Calculated properties

compound  symmetry  system  lab value  method  remark  result
orthorhombic barium indate  -  -  optical gap = 2.94 eV (at an unstated temperature, by diffuse reflectance spectroscopy, on a polycrystal)  DD-RSH-CAM  -  computed widest gap near the Fermi level 3.393 eV; computed gap between filled and empty levels 3.393 eV
CaSc₂SiN₄  Cmcm  V_Sc⁰, 48-atom cell  -  HISS  doubtful  computed widest gap near the Fermi level 0.959 eV
chalcopyrite cadmium germanium arsenide  -  -  band gap = 0.53 eV (0 K)  WC  doubtful: the k-points may have missed a band edge, or a crossing of bands  computed widest gap near the Fermi level 0.234 eV; computed gap between filled and empty levels 0.234 eV
Ca₂ZnO₃  Cmc2₁  P_O (4-fold site), 1 in 24  -  DFT-PBEsol  -  computed widest gap near the Fermi level 1.306 eV; computed gap between filled and empty levels 0.201 eV
Cs2RbAlCl6  Fm-3m  -  -  DD-r²SCANH  -  computed widest gap near the Fermi level 8.201 eV; computed gap between filled and empty levels 8.201 eV
CaTi2O4-type magnesium aluminate  -  As_Al, 1 in 20  -  HISS  -  computed widest gap near the Fermi level 6.142 eV; computed gap between filled and empty levels 6.142 eV
Al₄P₃As  P3m1  -  -  DFT (r2SCAN)  -  computed widest gap near the Fermi level 2.028 eV; computed gap between filled and empty levels 2.028 eV
Al6BP7  R3m  As substituting for P (site 4 of 7), 1 in 21  -  DFT-PBEsol  -  computed widest gap near the Fermi level 0.982 eV; computed gap between filled and empty levels 0.982 eV